Simulation summary

With EAM (force field), we obtain for Al2Ni (Fm-3m, no. 225) an elastic stiffness constant C11 of 122.0 GPa, an elastic stiffness constant C12 of 81.51 GPa and an elastic stiffness constant C44 of -4.33 GPa.
With MACE-MPA-0 (machine-learned potential), we obtain for ZnPdLa2O6 (R-3, no. 148) an elastic stiffness constant C11 of 179.3 GPa, an elastic stiffness constant C12 of 174.4 GPa, an elastic stiffness constant C13 of 100.4 GPa, an elastic stiffness constant C33 of 197.8 GPa and an elastic stiffness constant C44 of 40.78 GPa.
With MACE-MPA-0 (machine-learned potential), we obtain for NiLa2As2 (I4/mmm, no. 139) an elastic stiffness constant C11 of 104.5 GPa, an elastic stiffness constant C12 of 57.68 GPa, an elastic stiffness constant C13 of -12.14 GPa, an elastic stiffness constant C33 of 83.42 GPa and an elastic stiffness constant C44 of -23.88 GPa.
With PET-MAD-S 1.6 (machine-learned potential), we obtain for CsAg5Bi2 (P3m1) an elastic stiffness constant C11 of 33.74 GPa, an elastic stiffness constant C12 of 54.45 GPa, an elastic stiffness constant C13 of 10.61 GPa, an elastic stiffness constant C33 of 42.82 GPa and an elastic stiffness constant C44 of -0.99 GPa.
Calculations on InAgLaAl (F-43m, no. 216) with PET-OMAD-S (machine-learned potential) yield an elastic stiffness constant C11 of 57.21 GPa, an elastic stiffness constant C12 of 64.56 GPa and an elastic stiffness constant C44 of -2.28 GPa.
With DFT (PBEsol), we obtain for Al3Rh2Ni (P-3m1, no. 164) (remark: doubtful: the cell is unstable against strain in DFT) an elastic stiffness constant C11 of 304.6 GPa, an elastic stiffness constant C12 of 161.8 GPa, an elastic stiffness constant C13 of 120.4 GPa, an elastic stiffness constant C33 of 353.8 GPa and an elastic stiffness constant C44 of 20.32 GPa.
Calculations on berndtite (tin disulfide) (P-3m1, no. 164) with AM05 (remark: it relaxed far from the starting structure; from a calculation that gave no moduli) yield an elastic stiffness constant C11 of 73.1 GPa, an elastic stiffness constant C12 of 18.1 GPa, an elastic stiffness constant C13 of 0.6 GPa, an elastic stiffness constant C33 of 0.3 GPa, an elastic stiffness constant C44 of 0.2 GPa and an elastic stiffness constant C66 of 27.5 GPa. Experimentally, it has a C33 of 39 GPa (2H (also labelled 1T), trigonal berndtite, single crystal, 295 K, rho*v_L^2 from time-domain Brillouin scattering velocity).
With HISS, we obtain for TiC (P-6m2) (remark: doubtful: the cell is unstable against strain in DFT) an elastic stiffness constant C11 of 462.1 GPa, an elastic stiffness constant C12 of 110.7 GPa, an elastic stiffness constant C13 of 149.4 GPa, an elastic stiffness constant C33 of 540.9 GPa and an elastic stiffness constant C44 of -113.0 GPa.